* gadolinium niobium oxide (Gd3NbO7) (space group Pnma): r²SCAN vibrational entropy (50 K) 22 J/(mol K), vibrational entropy (100 K) 72 J/(mol K), vibrational entropy (200 K) 169 J/(mol K), vibrational entropy (298 K) 251 J/(mol K), vibrational entropy (600 K) 420 J/(mol K), vibrational entropy (1000 K) 556 J/(mol K)
* WTeSe (space group C2/m): r²SCAN+rVV10 vibrational entropy (50 K) 11.7 J/(mol K), vibrational entropy (100 K) 36.9 J/(mol K), vibrational entropy (200 K) 78.0 J/(mol K), vibrational entropy (298 K) 105.6 J/(mol K), vibrational entropy (600 K) 156.3 J/(mol K), vibrational entropy (1000 K) 194.1 J/(mol K)
* yttrium oxide (Y2O3) (space group R-3c): r²SCAN vibrational entropy (50 K) 5.0 J/(mol K), vibrational entropy (100 K) 23.0 J/(mol K), vibrational entropy (200 K) 66.0 J/(mol K), vibrational entropy (298 K) 103.0 J/(mol K), vibrational entropy (600 K) 181.0 J/(mol K), vibrational entropy (1000 K) 242.5 J/(mol K); vs lab value: Y2O3 (cubic, Ia-3): standard entropy 99 J/(mol K) (298 K)
* manganese zirconium selenide (MnZrSe3) (space group P21/m): r²SCAN+rVV10 vibrational entropy (50 K) 22.5 J/(mol K), vibrational entropy (100 K) 68.5 J/(mol K), vibrational entropy (200 K) 139.5 J/(mol K), vibrational entropy (298 K) 186.0 J/(mol K), vibrational entropy (600 K) 271.0 J/(mol K), vibrational entropy (1000 K) 334.5 J/(mol K)
* calcium copper iridium oxide (Ca3CuIrO6) (space group C2/c): r²SCAN vibrational entropy (50 K) 13 J/(mol K), vibrational entropy (100 K) 56 J/(mol K), vibrational entropy (200 K) 154 J/(mol K), vibrational entropy (298 K) 235 J/(mol K), vibrational entropy (600 K) 406 J/(mol K), vibrational entropy (1000 K) 541 J/(mol K)
* magnesium manganese gallium oxide (MgMnGa2O6) (space group R3): r²SCAN+U vibrational entropy (50 K) 4 J/(mol K), vibrational entropy (100 K) 24 J/(mol K), vibrational entropy (200 K) 87 J/(mol K), vibrational entropy (298 K) 150 J/(mol K), vibrational entropy (600 K) 295 J/(mol K), vibrational entropy (1000 K) 416 J/(mol K)
* Ga2Se2S (space group Imm2): r²SCAN+rVV10 vibrational entropy (50 K) 21.5 J/(mol K), vibrational entropy (100 K) 60.5 J/(mol K), vibrational entropy (200 K) 123.5 J/(mol K), vibrational entropy (298 K) 168.0 J/(mol K), vibrational entropy (600 K) 251.5 J/(mol K), vibrational entropy (1000 K) 314.0 J/(mol K)
* lautite (CuAsS) (space group Pnma): r²SCAN vibrational entropy (50 K) 10.8 J/(mol K), vibrational entropy (100 K) 32.7 J/(mol K), vibrational entropy (200 K) 69.9 J/(mol K), vibrational entropy (298 K) 96.3 J/(mol K), vibrational entropy (600 K) 146.1 J/(mol K), vibrational entropy (1000 K) 183.9 J/(mol K); vs lab value: standard entropy 109 J/(mol K) (298 K, EMF with Cu+ solid electrolyte)
* cesium sodium indium chloride (Cs2NaInCl6) (space group Fm-3m): r²SCAN+rVV10 vibrational entropy (50 K) 78 J/(mol K), vibrational entropy (100 K) 184 J/(mol K), vibrational entropy (200 K) 329 J/(mol K), vibrational entropy (298 K) 422 J/(mol K), vibrational entropy (600 K) 593 J/(mol K), vibrational entropy (1000 K) 719 J/(mol K)
* Pr(SO4)Cl (space group P21/c): r²SCAN vibrational entropy (50 K) 13.3 J/(mol K), vibrational entropy (100 K) 45.5 J/(mol K), vibrational entropy (200 K) 104.3 J/(mol K), vibrational entropy (298 K) 149.1 J/(mol K), vibrational entropy (600 K) 246.4 J/(mol K), vibrational entropy (1000 K) 329.0 J/(mol K)
* Ca3Ir4Ge4 (space group I-43m): r²SCAN vibrational entropy (50 K) 50 J/(mol K), vibrational entropy (100 K) 145 J/(mol K), vibrational entropy (200 K) 296 J/(mol K), vibrational entropy (298 K) 397 J/(mol K), vibrational entropy (600 K) 583 J/(mol K), vibrational entropy (1000 K) 722 J/(mol K)
* AgSH (space group Aem2): r²SCAN+rVV10 vibrational entropy (50 K) 21.0 J/(mol K), vibrational entropy (100 K) 41.7 J/(mol K), vibrational entropy (200 K) 71.1 J/(mol K), vibrational entropy (298 K) 92.4 J/(mol K), vibrational entropy (600 K) 134.7 J/(mol K), vibrational entropy (1000 K) 168.6 J/(mol K)